Calculated properties

With vdW-DF3-opt2, we obtain for Sr2NiH4 (I4/mmm) a volume of 14 A^3/atom.
With r2SCAN+rVV10, we obtain for B3N3H3Br3 (Pnma) a volume of 16 A^3/atom. As measured, it has a volume of 16.56 Å³/atom (123 K, diffraction).
With DFT (r2SCAN), we obtain for La₃ScAg₄ (P4/mmm) a volume of 26 A^3/atom.
With DFT (LDA), we obtain for TiSe₃ (Cmcm) (under 1 GPa) a volume of 20 A^3/atom.
Calculations on RaAs2O6 (P-31m) with DFT (PBEsol) yield a volume of 14 A^3/atom.
Calculations on La₂MoO₆ (C2/c) with r2SCAN+U yield a volume of 15 A^3/atom. In experiments on La2MoO6 (I-42m), the volume is 14.85 Å³/atom (diffraction).
Calculations on La₃YGe₂C (Immm) with DFT (r2SCAN) yield a volume of 28 A^3/atom.
Calculations on K₄Na₂LiAl₃Ge₂O₁₂ (P1) with DFT (r2SCAN) yield a volume of 14 A^3/atom.
Calculations on PdSnS (P2₁3) with hybrid DFT (HSE06) yield a volume of 19 A^3/atom.
Calculations on Ru2Ga3 (I4/mmm) (-0.75% uniaxial strain along [100]) with r2SCAN+D3(BJ)-ATM+SOC yield a volume of 14 A^3/atom.
Calculations on FrAt (Pm-3m) with PET-MAD-S 1.6 (machine-learned potential) yield a volume of 60 A^3/atom.
With r2SCAN+rVV10, we obtain for UO2Cl2·H2O (P21/m) a volume of 17 A^3/atom.
Calculations on C16H16Cl2N2O3 (P-1) with r2SCAN+rVV10 yield a volume of 10 A^3/atom.
Calculations on melilite-type Sr₂CdGe₂OS₆ with revPBE yield a volume of 26 A^3/atom.
With HISS, we obtain for NaLiO (Cmmm) a volume of 12 A^3/atom.
Calculations on FeNi₂Bi (Amm2) with r2SCAN+rVV10 yield a volume of 17 A^3/atom.